| Crystal | Space group | System | Method | Remark | Result | measured |
|---|---|---|---|---|---|---|
| Ti2CuGe | P4/mmm | ε_biax = +1% in the (001) plane | HSEsol | - | atomic volume 14.5 Å³ per atom | - |
| C6H8CdN10S2 | P21/c | - | r²SCAN+rVV10 | - | bulk elastic modulus 19 GPa | - |
| wurtzite AlAs | P63mc | - | LDA | - | atomic volume 22.4 Å³ per atom | AlAs (F-43m): volume 22.67 Å³/atom (diffraction) |
| BaLaAgTe3 | Cmcm | T = 300 K | r²SCAN+rVV10 | - | force from third-order IFCs as % of that from second-order IFCs at classical thermal displacements 23; percent 4-phonon contribution to τ⁻¹ of heat-carrying phonons 13; coherence contribution to lattice thermal conductivity in percent 10 | - |
| pyrargyrite (Ag3SbS3) | R3c | - | HSE06 | - | calculated lowest direct bandgap 2.32 eV; calculated SOC-corrected band gap 1.64 eV; calculated smallest same-k valence-to-conduction gap with SOC 2.18 eV | band gap 1.8 eV (pyrargyrite) |
| ordered ZnSe0.5S0.5 | P4/nmm | superlattice period 2 + 2 | r2SCAN | - | density of states within about 0.4 eV of the Fermi energy 0.203 states/eV per atom | - |
| Ir2ZrIn | I4/mmm | - | PBEsol+SOC | - | ρ(300 K) 9.6 uOhm cm | - |
| Pb3SnSe3S | Cm | - | r²SCAN+rVV10 | - | atomic volume 27.7 Å³ per atom | - |
| Sm2O2(CN2) | P-3m1 | nitrogen vacancy | r²SCAN with HSE06 band edges | further charges may be stable | E_ZPL (hole capture, initial charge 0) 4.06 eV; lattice reorganization energy λ (h⁺ capture, initial q = 0) 0.93 eV; average phonon energy for hole capture in charge state 0 104 meV; classical activation barrier to radiationless hole capture at a centre of charge 0 2.65 eV; PL peak position for radiative hole capture by the 0 charge state 3.13 eV; emission FWHM at 300 K for hole capture in charge state 0 0.74 eV | - |
| In4Te2S | R-3m | - | r²SCAN+rVV10 | - | magnetization M 0.00 μB/atom | - |
| VPtGe | P21/m | - | r2SCAN | - | d(log moment)/d(log volume) 2.54; bulk modulus (K) 167 GPa | - |
| KAgO | I4/mmm | Ag vacancy, in the growth that favours it most | r²SCAN with HSE06 band edges | - | ΔHf (EF = E_VBM + Eg/2) 1.23 eV | - |
| Ni3AgSn2Sb | Cm | (010) surface, 6.2 Å film | PBEsol | - | surface energy γ 1.08 J/m^2 | - |
| HfZrAg2Ga2 (0001) surface | P-6m2 | - | r2SCAN | - | surface energy γ 1.61 J/m^2 | - |
| YTi2N3 | I4/mmm | P = 3 GPa | HSE06 | - | density of states within about 0.2 eV of the Fermi energy 0.279 states/eV per atom | - |
| GaAs | - | defect pair of a copper-for-gallium substitution and a gallium antisite on the arsenic site | HSE06 | Cu_Ga–Ga_As(+2) can rearrange into a lower defect; Cu_Ga–Ga_As can rearrange into a lower defect | E_bind (positive = bound) for Cu_Ga (q = 0) + Ga_As (q = +1) + h⁺ ⇌ (Cu_Ga–Ga_As) (q = +2) 2.27 eV | - |